Reported measurements

- YCuOSe (tetragonal layered LaCuOS-type, P4/nmm, Z = 2, powder XRD): volume of the unit cell (measured) 131.4 Å³, or 16.42 Å³ per atom
- Co2AlO4 (alloy, Fd-3m, 56 atoms per cell, powder XRD): volume of the unit cell (measured) 528.7 Å³, or 9.44 Å³ per atom
- Cd (hexagonal, P63/mmc, 2 atoms per cell): volume of the unit cell (measured) 43.65 Å³, or 21.82 Å³ per atom
- H4C5S3O (P21/c, Z = 4, 294 K, diffraction): volume of the unit cell (measured) 669.4 Å³, or 12.87 Å³ per atom
- C10H8CuF6O4 (P-1, Z = 1, 173 K, diffraction): volume of the unit cell (measured) 311.4 Å³, or 10.74 Å³ per atom
- YbMnGe (Pnma, Z = 4, diffraction): volume of the unit cell (measured) 250.2 Å³, or 20.85 Å³ per atom
- Sr3Ir2O7 (tetragonal, Ruddlesden-Popper n = 2, I4/mmm, Z = 2): volume of the unit cell (measured) 316.9 Å³, or 13.20 Å³ per atom
- Pt (Fm-3m, 4 atoms per cell, diffraction): volume of the unit cell (measured) 60.24 Å³, or 15.06 Å³ per atom
- MgRh2O4 (spinel, Fd-3m, Z = 8, polycrystal): volume of the unit cell (measured) 614.1 Å³, or 10.97 Å³ per atom
- SrO (NaCl type, Fm-3m, 8 atoms per cell, 298 K): volume of the unit cell (measured) 137.5 Å³, or 17.19 Å³ per atom
- NaMnSb (Cu2Sb type, P4/nmm, Z = 2): volume of the unit cell (measured) 151.5 Å³, or 25.26 Å³ per atom
- BaRh2P2 (ThCr2Si2-type tetragonal, I4/mmm, 10 atoms per cell, ceramic, 300 K, powder XRD): volume of the unit cell (measured) 195.1 Å³, or 19.51 Å³ per atom
- Nb5Si3 (D8_8, P63/mcm, Z = 2): volume of the unit cell (measured) 256.5 Å³, or 16.03 Å³ per atom
- BC20BrF14 (P-1, Z = 2, 173 K, diffraction): volume of the unit cell (measured) 940.7 Å³, or 13.07 Å³ per atom
- CaZn5 (D2d, P6/mmm, Z = 1): volume of the unit cell (measured) 106.2 Å³, or 17.70 Å³ per atom
- NaCl (Fm-3m, 8 atoms per cell, 299 K, X-ray diffraction): volume of the unit cell (measured) 179.5 Å³, or 22.43 Å³ per atom
- Co2ZrSn (Heusler, Fm-3m, 16 atoms per cell): volume of the unit cell (measured) 244.6 Å³, or 15.29 Å³ per atom
- BeP2O6 (P21/c, 36 atoms per cell, diffraction): volume of the unit cell (measured) 414.4 Å³, or 11.51 Å³ per atom
- Pd3P2S8 (trigonal, P-3m1, 13 atoms per cell, single crystal): volume of the unit cell (measured) 293 Å³, or 22.54 Å³ per atom
- SmCoO3 (Pm-3m, 5 atoms per cell, diffraction): volume of the unit cell (measured) 52.73 Å³, or 10.55 Å³ per atom
- SnH12PtN4Cl6 (Cmce, Z = 4, 295 K, diffraction): volume of the unit cell (measured) 1366 Å³, or 14.23 Å³ per atom
- H5C3NCl (P-1, 40 atoms per cell, 293 K, diffraction): volume of the unit cell (measured) 412.9 Å³, or 10.32 Å³ per atom
- Sr3Fe2Br2O5 (I4/mmm, Z = 2, powder XRD): volume of the unit cell (measured) 398.7 Å³, or 16.61 Å³ per atom
- CsNa2BO3 (Pmmn, Z = 2, diffraction): volume of the unit cell (measured) 203.3 Å³, or 14.52 Å³ per atom